Computed values

| Compound | Space group | System | Theory | Remark | Result | experiment |
|---|---|---|---|---|---|---|
| barium indium oxide (Ba₂In₂O₅) | #46 | p-type conduction | r²SCAN + SOC | - | Seebeck coefficient at 900 K (doping 1e+18 per cm³) 623 μV/K; Seebeck coefficient at 900 K (doping 1e+19 per cm³) 425 μV/K; Seebeck coefficient at 900 K (doping 1e+20 per cm³) 227 μV/K; Seebeck coefficient at 900 K (doping 1e+21 per cm³) 58 μV/K | - |
| SnZnSe₂ | #160 | at 1 GPa | HSE06+D3(BJ) | - | computed band gap 0.69 eV | - |
| SnBiP₂ | #166 | - | r²SCAN | metallic, and in good metals electrons carry most of the heat | bulk over shear modulus 1.88; longitudinal sound speed 4.34 km/s; transverse sound speed 2.42 km/s; mean sound speed 2.70 km/s; Debye temperature 283 K; minimum lattice thermal conductivity 0.63 W/(m K) | - |
| V₂Ir₅Pt | #38 | - | r²SCAN | - | states at Fermi level with spin-orbit coupling 0.51 per eV per atom; cohesive energy with spin-orbit coupling 6.31 eV/atom | - |
| ZrGaSn | #63 | - | r²SCAN | - | quadrupole coupling size (Ga) 26.8 MHz; highest NQR line (Ga) 14.3 MHz; field gradient Vzz (Sn) -13.4 ×10²¹ V/m²; field gradient's asymmetry (Sn) 0.23 | - |
| VNiPd₆ | #123 | - | r²SCAN | - | density 10.8 g/cm³ | - |
| TiV₂MoO₆ | #146 | - | r²SCAN+U | - | energy above hull 12 meV/atom; density 5.28 g/cm³ | - |
| Nb₂Rh₅Pt₅ | #12 | - | r²SCAN | - | mean Bader charge (Nb) 1.65 e; mean Bader charge (Rh) -0.11 e; mean Bader charge (Pt) -0.55 e | - |
| h-boron nitride | - | at 8 GPa | r²SCAN+rVV10 | - | lowest optical phonon at the zone centre (negative if imaginary) 92.52 cm⁻¹; mean lattice thermal conductivity at 300 K 387.2 W/(m K); lattice thermal conductivity across the c axis at 300 K 561.2 W/(m K); lattice thermal conductivity along the c axis at 300 K 39.23 W/(m K); mean lattice thermal conductivity at 300 K with a single isotope of each element 460.6 W/(m K) | BN (h-BN, P63/mmc) at ambient pressure: thermal conductivity = 390 W/(m K) (in the basal plane, 298 K); BN (hexagonal (α-BN), P63/mmc) at ambient pressure: thermal conductivity = 2.9 W/(m K) (along c); BN (α (hexagonal), P63/mmc) at ambient pressure: thermal conductivity = 20 W/(m K) (ceramic) |
| YAg₂Al₂ | #139 | - | r²SCAN | - | mean Bader charge (Y) 1.69 e; mean Bader charge (Ag) -1.38 e; mean Bader charge (Al) 0.53 e | - |
| Ca5Au4 | P21/c | - | r²SCAN | - | mean Bader charge (Ca) 1.37 e; mean Bader charge (Au) -1.72 e | - |
| Fe₀.₈₂Zr₀.₀₅Si₀.₀₈P₀.₀₅ glass | - | - | r²SCAN | a learned potential made the glass | harmonic heat capacity (500 K) 0.443 J/(g K); harmonic heat capacity (600 K) 0.448 J/(g K) | - |
| LaPt₃P | #99 | - | r²SCAN | - | colour CIELAB (L*) 76; colour CIELAB (a*) 2; colour CIELAB (b*) 3; colour CIELAB (C*) 4 | - |
| Cu2CdSiTeS3 | Cm | - | HSE06 + SOC | - | undoped Seebeck coefficient (best conducting, 900 K) -334 μV/K; undoped Seebeck coefficient (second, 900 K) -716 μV/K; undoped Seebeck coefficient (third, 900 K) -758 μV/K | - |
| Sc₆GeS₅ (010) | #12 | 16.5 Å film | GGA-PBEsol | - | density of states within about 0.2 eV of the Fermi level 0.503 states/eV per atom | - |
| α-cupric nitrate | - | - | r²SCAN shifted to the HSE06 gap | - | refractive index at long wavelengths 1.67; electronic permittivity 2.78; refractive index at 589 nm 1.70; birefringence at long wavelengths 0.093; birefringence at 589 nm 0.105; Abbe number 23 | Cu(NO3)2 (phase not stated): refractive index = 1.734 (at 589 nm, greatest principal value) |
| LaCN₂Cl | #11 | - | GGA-PBEsol | - | lattice constant a 5.308 Å; lattice constant b 3.985 Å; lattice constant c 7.464 Å; density 4.589 g/cm³; mean distance to the nearest neighbour 1.844 Å; β of the conventional cell 100.7 ° | a = 5.33, b = 4.03, c = 7.545 Å (single crystal, 293 K, single-crystal X-ray diffraction, on the paper's own axes) |
| CuInSnSe4 | I-4 | - | r²SCAN+rVV10 and r²SCAN | - | elastic constant (C11) 50.9 GPa; elastic constant (C12) 25.8 GPa; elastic constant (C13) 30.9 GPa; elastic constant (C33) 54.5 GPa; elastic constant (C44) 27.7 GPa; elastic constant (C66) 25.6 GPa | - |
| TiZnAl | P-6m2 | - | r²SCAN | - | states at the Fermi level 0.39 per eV per atom | - |
| SrPtRhO₆ | #149 | - | r²SCAN | - | computed least direct gap 0.20 eV; computed band gap with spin-orbit coupling 0.10 eV | - |
| Y₄AsBiSb₂ | #65 | -2.4% biaxial strain in the (001) plane | r²SCAN | - | volume 28.0 Å³/atom | - |
| Ga7AlP8 | F-43m | electrons | HSE06 + SOC | - | Seebeck coefficient at 600 K (doping 1e+18 per cm³) -605 μV/K; Seebeck coefficient at 600 K (doping 1e+19 per cm³) -407 μV/K; Seebeck coefficient at 600 K (doping 1e+20 per cm³) -216 μV/K; Seebeck coefficient at 600 K (doping 1e+21 per cm³) -87 μV/K | - |
| Ca₂Ni₆P₃ | #189 | - | r²SCAN | - | interband ε2 (3 eV) 6.8; interband ε2 (5 eV) 5.8 | - |
| Cs6Tl2YTe4F23 | P2/m | - | r²SCAN+rVV10 | - | energy above competing phases 114 meV/atom | - |
| CuInGa₅ | #123 | - | r²SCAN | - | reflectance (450 nm) 88 %; reflectance (550 nm) 89 %; reflectance (633 nm) 86 %; reflectance (650 nm) 86 % | - |
| CaY₃Pt₂ | #26 | - | r²SCAN | - | plasma frequency 2.00 eV; rms Fermi velocity 1.99 ×10⁵ m/s; resistivity times mean free path 26.7 ×10⁻¹⁶ Ω m²; lowest plasma frequency 1.52 eV; highest plasma frequency 2.63 eV; resistivity times mean free path along best axis 15.5 ×10⁻¹⁶ Ω m² | - |
| scandium(III) oxide (Sc₂O₃) | #12 | +1.2% shear strain between [001] and [010] | GGA-PBEsol | - | mean electron effective mass 2.46 m_e | - |
| Hf₂ZnN | #12 | - | r²SCAN | - | volume 15.4 Å³/atom | - |
| ZnFeSnF₆ | #5 | - | r²SCAN+U | - | volume 14.4 Å³/atom | - |
| Na₄CeAc₃S₈ | #166 | - | r²SCAN+rVV10 | - | electrons per atom (filled shells, Ce 5d) 1.7; electrons per atom (filled shells, Ce 4f) 1.2; band centre from the valence band top (filled shells, Ce 4f) -0.26 eV; electrons per atom (filled shells, Ac 6d) 1.8; electrons per atom (filled shells, Ac 5f) 0.4; band centre from the valence band top (filled shells, Ac 5f) -2.76 eV | - |
| TiCrNiAl | #216 | +2.4% uniaxial strain along [001], other dimensions held | GGA-PBEsol | - | density of states within about 0.2 eV of the Fermi level 1.509 states/eV per atom; mean Fermi velocity 1.226 10⁵ m/s; spin polarisation near the Fermi level -74.74 %; largest spin moment on one atom 1.103 μB; energy relative to the unstrained cell 4.277 meV/atom; uniaxial stress, positive in tension 4.169 GPa | - |
| Sr₂PdCuGa₄ | #38 | - | r²SCAN | - | width of hyperbolic range 0.00 eV; mean interband ε2 from 800 to 2500 nm 32 | - |